crystal	symmetry	case	theory	remark	result	observed
TiAlO3	R-3	(0001) in-plane biaxial strain of -0.5%	r2SCAN meta-GGA	-	average DOS within approximately ±0.2 eV of the Fermi level 0.383 states/eV per atom; spin polarisation near the Fermi level 100 %; max. atomic spin moment ms 0.727 μB; elastic strain energy 0.661 meV/atom; half-trace of the in-plane stress tensor (compression negative) -2.307 GPa	-
BaAs2S4	Cc	-	r²SCAN+rVV10	-	electron DOS mass mde 1.7 m₀; effective density of states in the conduction band at 300 K 5.6e+19 per cm³; energy separation to the next conduction band 0.13 eV; valence-band hole effective mass 2.7 m₀; hole DOS mass mdh 2.7 m₀; valence band effective density of states Nv at 300 K 1.1e+20 per cm³	-
YSbS3	P21/m	p-type carriers	HSE06+SOC	-	max. power factor/τ (T = 300 K) 5.9 ×10¹⁰ W/(m K² s); max. power factor/τ (T = 600 K) 16 ×10¹⁰ W/(m K² s); max. power factor/τ (T = 900 K) 24 ×10¹⁰ W/(m K² s)	-
Ca2ScIr7P3	Cm	-	r2SCAN meta-GGA	-	computed SOC-corrected band gap 0.00 eV	-
DyCuOSe	P4/nmm	p-type carriers	HSE06 hybrid DFT	-	600 K Seebeck coefficient when doped to 1e+18 carriers per cubic centimeter 677 uV/K; 600 K Seebeck coefficient when doped to 1e+19 carriers per cubic centimeter 479 uV/K; 600 K Seebeck coefficient when doped to 1e+20 carriers per cubic centimeter 284 uV/K; 600 K Seebeck coefficient when doped to 1e+21 carriers per cubic centimeter 111 uV/K	-
TlAgZrF6	P312	-	r2SCAN meta-GGA	-	computed VBM–CBM gap 3.96 eV	-
RuAl2	I4/mmm	uniaxial [110] strain of -0.75%	HSEsol	-	atomic volume 13.3 Å³/atom	-
C16H14FeN5O3S	P-1	-	r²SCAN+rVV10	-	atomic volume 10.4 Å³/atom	-
Tl2TcBr2F4	C2/m	-	r²SCAN+rVV10	-	EFG Vzz (Br) 28.7 ×10²¹ V/m²; asymmetry parameter of the electric field gradient at Br 0.13; abs(CQ) for Br 214 MHz; position of the highest-frequency peak in the bromine NQR spectrum 107 MHz; EFG Vzz (F) 10.7 ×10²¹ V/m²; asymmetry parameter of the electric field gradient at F 0.14	-
Cr2GaGe	I4/mcm	-	r2SCAN meta-GGA	-	ρ_calc 6.69 g cm⁻³; E_hull (compound itself excluded from the hull) 128 meV/atom; cohesive energy 3.37 eV per atom; DOS at the Fermi level 0.46 per eV per atom	-
Gd3MnB7	Cmcm	-	r2SCAN meta-GGA	-	d ln μ/d ln V of the magnetic moment μ 0.30; K 153 GPa	-
TaNbFe	Imma	-	vdW-DF-cx	-	atomic volume 15.4 Å³/atom	-
PtBi2	I4/mmm	-	r²SCAN+rVV10	-	ρ_calc 13.66 g cm⁻³; cohesive energy 3.81 eV per atom; DOS at the Fermi level 0.46 per eV per atom	PtBi2 (pyrite, Pa-3): density = 13.526 g/cm³ (298 K)
ordered MgIn0.5Al0.5	R-3m	-	r2SCAN meta-GGA	-	width of the hyperbolic frequency range 0.00 eV; average interband contribution to Im(ε) in the 800–2500 nm range 39	-
Np2ClF5	Immm	-	r²SCAN shifted to the HSE06 gap	-	refractive index na at 589 nm 1.75; RI at 589 nm (along b) 1.68; nc(589 nm) 1.75	-
NaCl-type InP	-	-	HSE06 hybrid DFT	without LO-TO splitting	ω_max(Γ) 152 cm⁻¹	InP (F-43m): highest zone-centre phonon = 304 cm⁻¹ (at room temperature, by Raman scattering, on a single crystal)
Sc4SSe3Te2	R3m	-	r2SCAN meta-GGA	doubtful: it includes the strain energy of another functional's geometry	enthalpy of formation -1.76 eV per atom	-
La2CoGaO6	R-3	-	r²SCAN+U	-	atomic volume 11.4 Å³/atom	-
SiO glass (atomic ratio Si:O = 33.3:66.7)	-	Ti_i, site average	HSE06 hybrid DFT	this method missed its lab check; a learned potential made the glass; HSE06 spreads holes too much in silica; only 3 of 6 sites gave a value	vertical (Franck–Condon) +1 → 0 transition level above the VBM 7.09 eV; vertical charge transition level below the CBM, charge +1 to 0 0.39 eV	-
HfSe2	I-42d	-	DFT (PBEsol)	-	low-frequency dielectric constant 8.3	HfSe2 (P-3m1): static permittivity = 38.2 (in the basal plane, infrared reflectivity)
Ba2SnSbAs	P21/m	119Sn Mössbauer spectrum	r²SCAN+rVV10	-	Sn isomer shift δ (vs. CaSnO3 or SnO2) 2.23 mm/s; nuclear quadrupole splitting of Sn 1.02 mm/s; EFG Vzz (Sn) -12.2 ×10²¹ V/m²; asymmetry parameter of the electric field gradient at Sn 0.14	-
DyAgTe2	P-421m	-	HSE06 hybrid DFT	-	undoped Seebeck coefficient at 900 K 49 uV/K	-
Fe3AlSi2	P4/mmm	-	r2SCAN meta-GGA	-	atomic volume 10.5 Å³/atom	-
Ag9Ge2O8(NO3)	P1	-	r2SCAN meta-GGA	-	electron DOS mass mde 0.56 m₀; effective density of states in the conduction band at 300 K 1e+19 per cm³; energy separation to the next conduction band 2.06 eV; valence-band hole effective mass 6.2 m₀; hole DOS mass mdh 8.6 m₀; valence band effective density of states Nv at 300 K 6.3e+20 per cm³	-
AgBiP2S6	P-1	-	GW (G₀W₀@r²SCAN)	-	computed Eg^dir 2.28 eV; spectral weight of the quasiparticle peak at the VBM 0.76; CBM quasiparticle weight Z 0.79; computed SOC-corrected band gap 1.74 eV; computed minimum direct band gap with spin-orbit coupling 1.95 eV	band gap = 1.7 eV (powder, 295 K, diffuse reflectance)
InTiS2	C2/m	-	r2SCAN meta-GGA	-	atomic volume 20.8 Å³/atom	-
W2CoNiAl4	P4/mmm	-	r2SCAN meta-GGA	-	enthalpy of formation -0.27 eV per atom	-
beta-InSe	P63/mmc	sheet, 1 layer	PET-OMAD-S+D3(BJ) (machine-learned potential)	-	energy of cleavage 0.49 J m⁻²	-
HfPt	P4/nmm	-	r2SCAN meta-GGA	-	average DOS within approximately ±0.2 eV of the Fermi level 0.702 states/eV per atom; average Fermi velocity 4.218 10⁵ m/s	-
monoclinic CuMnO2	-	-	a search for hops corrected in HSE06 (with a learned potential, which alone relaxed some or all structures)	-	V_O hopping barrier E_mig for the easiest percolating pathway at the HSE06 level 0.78 eV	-
Na2ZrTeSe2	C2/m	-	r²SCAN+rVV10	-	E above hull 16 meV/atom; cohesive energy 4.08 eV per atom; ρ_calc 4.53 g cm⁻³; formation energy per atom including spin-orbit coupling -1.386 eV per atom	-
C10H15N3OS	P-1	-	r²SCAN+rVV10	-	mean Bader basin volume V_Bader of C 8.4 Å^3; mean Bader basin volume V_Bader of H 6.2 Å^3; mean Bader basin volume V_Bader of O 17.6 Å^3; mean Bader basin volume V_Bader of N 15.9 Å^3; mean Bader basin volume V_Bader of S 23.7 Å^3	-